r2SCAN meta-GGA gives LiBaMoN3 in Cmcm a distance to the convex hull of 29 meV per atom, a cohesive energy of 4.81 eV per atom and a calculated density of 5.61 g/cm3.
r2SCAN meta-GGA predicts that cubic Hf3Zn3N in Fd-3m has a Hf root mean square displacement (1D RMSD) at 298 K of 0.063 Å, a Zn root mean square displacement (1D RMSD) at 298 K of 0.077 Å and a N root mean square displacement (1D RMSD) at 298 K of 0.067 Å.
r2SCAN meta-GGA gives tetragonal V3WMo4 in P4/mmm an E_form of -0.1 eV per atom.
r2SCAN+rVV10 gives rhombohedral Pt2Te3(0001) grown on hexagonal Ru(0001) an interfacial work of separation of 2.01 J/m², a closest atomic contact across the interface of 2.57 Å and a ΔΦ (Pt2Te3 relative to Ru) of -0.447 eV.
HSE06 hybrid DFT predicts that Ba2ZrTiO6 in Fm-3m (wavelength: 589) has a refractive index n at 589 nm from the HSE06 band structure of 2.16 and a birefringence at 589 nm from the HSE06 band structure of 0.000.
r2SCAN meta-GGA predicts that ZrSn in Pnma has a g(EF) of 0.20 per eV per atom.
r2SCAN meta-GGA gives monoclinic CrMn3P4 in Pm a calculated density of 5.11 g/cm3.
r2SCAN meta-GGA predicts that orthorhombic SrLaLiSSe2 in Cmcm (remark: without LO-TO splitting) has a maximum zone-center phonon frequency (no LO-TO splitting) of 423 cm^-1.
r2SCAN meta-GGA predicts that Ti8PdZn3 in P4/mmm has an unscreened plasma frequency of 3.32 eV, a vF,rms of 2.88 ×10⁵ m/s, an electrical resistivity times electron MFP of 14.1 ×10⁻¹⁶ Ω m², a lowest plasma frequency ωp of 2.14 eV, a largest intraband plasma frequency of 3.77 eV and a ρλ product along the best axis of 11.0 ×10⁻¹⁶ Ω m².
r2SCAN+rVV10 predicts that rhombohedral K3Ce3MgSe8 in R-3m has a transport spin polarization of 100 %.
MACE-MPA-0 (machine-learned potential) gives tetragonal Hf5MnFe4 in P4/mmm a bulk modulus B0 of 151 GPa.
HSE06+D3(BJ) gives monoclinic C2H7ClN4O5 in P21/c (external pressure of 4 GPa) a lowest optical phonon frequency at Γ (imaginary shown as negative) of 67.52 cm^-1.
r2SCAN+U gives monoclinic AgFeSi2O6 in C2/c a 44 component of the elastic stiffness tensor in Voigt notation of 55.5 GPa, a 55 component of the elastic stiffness tensor in Voigt notation of 50.4 GPa, a 66 component of the elastic stiffness tensor in Voigt notation of 65.8 GPa, a 15 component of the elastic stiffness tensor in Voigt notation of 18.8 GPa, a 25 component of the elastic stiffness tensor in Voigt notation of 14.8 GPa and a 35 component of the elastic stiffness tensor in Voigt notation of 7.2 GPa.
r2SCAN meta-GGA predicts that MgInCr4Se8 in F-43m has a chromium site moment of 3.10 μ_B.
r2SCAN+SOC gives holes in Nb4AlC3 in P63/mmc (remark: The undoped crystal's own electrons and holes change the coefficient by 10 μV/K or more up to 10²¹ per cm³ at 300 K, up to 10²¹ at 600 K and up to 10²¹ at 900 K, and the second set's often at heavier doping and lower temperature too. Those values, of which some even have their sign reversed, hang on the overlap, and on giving electrons and holes the same relaxation time. r2SCAN can close a real gap. HSE06 gives these bands no gap) a S (900 K, doping 1e+18 cm⁻³) of -37 uV/K, a S (900 K, doping 1e+19 cm⁻³) of -37 uV/K, a S (900 K, doping 1e+20 cm⁻³) of -37 uV/K and a S (900 K, doping 1e+21 cm⁻³) of -37 uV/K.
r2SCAN+U predicts that szomolnokite (FeSO4·H2O) has a bulk modulus B0 of 52 GPa. Measurements on it find a bulk modulus of 45.2 GPa (high-pressure XRD).
r2SCAN+U predicts that 6H-cesium manganese fluoride has a shear modulus G of 26 GPa and a Young's modulus of 67 GPa.
r2SCAN meta-GGA gives monoclinic FeCuC in P21/m an E_form of 0.0 eV per atom.
r2SCAN meta-GGA predicts that orthorhombic CdP2 (cadmium diphosphide) in Pna21 (at a temperature of 300 K) has a cubic-to-harmonic force ratio in percent at classical thermal displacements of 18, a four-phonon percentage of the total scattering rate of heat-carrying phonons of 9 and an off-diagonal contribution to lattice thermal conductivity in percent of 1.
r2SCAN+rVV10 predicts that I4/mmm Gd2BiO2(101) on Pnma BaSi2O5(100) (remark: this method failed a lab check: work of separation) has an interfacial work of separation of 0.755 J/m².
r2SCAN+SOC predicts that cubic VMnRuAl in F-43m has a magnetic polarization J (spin only) of 0.23 T.
r2SCAN meta-GGA predicts that Bi2Cu2O2SeS in P4mm has a mean atomic volume of 17 Å³ per atom.
HSE06 hybrid DFT gives tetragonal InBi (indium bismuthide) in P4/nmm (+1.6% (001) biaxial strain) a lowest optical phonon frequency at Γ (imaginary shown as negative) of 40.89 cm^-1.
r2SCAN with HSE06 band edges gives a N interstitial in orthorhombic Ca4(CN2)N2 in Pnma (at the defect's most favorable μ limit) a defect formation energy ΔHD,q (q = +1, EF = EV) of 0.77 eV, a defect formation energy ΔHD,q (q = 0, EF = EV) of 1.78 eV, a defect formation energy ΔHD,q (q = -1, EF = EV) of 3.55 eV and a defect formation energy ΔHD,q (q = -3, EF = EV) of 7.74 eV.